With vdW-DF3-opt1, we obtain for CoTi2S4 (space group C2/m) a calculated band gap Eg of 0.00 eV.
Calculations on the (101) facet of CaGa₄V₂ (space group I4/mmm) (film thickness 12.1 Å) with HSE06 yield a calculated band gap Eg of 0.00 eV.
Calculations on MoNbTa (space group I4/mmm) with HSE06 yield a calculated band gap Eg of 0.00 eV.
Calculations on MgPSbSn (space group I2₁2₁2₁) (in the MgSnPAs lattice) with HSE06 yield a calculated band gap Eg of 1.18 eV.
Calculations on H4CdO2F2 (space group C2/m) with PBE0-1/3 yield a calculated band gap Eg of 7.54 eV.
Calculations on rock-salt CaTe (space group Fm-3m) (on the r2SCAN+rVV10 structure) with HISS yield a calculated band gap Eg of 2.63 eV. Experiment gives it an optical gap of 4.1 eV.
With GW (G0W0 from r2SCAN), we obtain for monoclinic InSe (space group C2/m) a calculated band gap Eg of 1.72 eV. When InSe (hexagonal) is measured, the band gap is 1.32 eV (30 K).
With LDA, we obtain for C₆H₈As₂ (space group P2₁/c) (external pressure of 2 GPa) a calculated band gap Eg of 0.85 eV.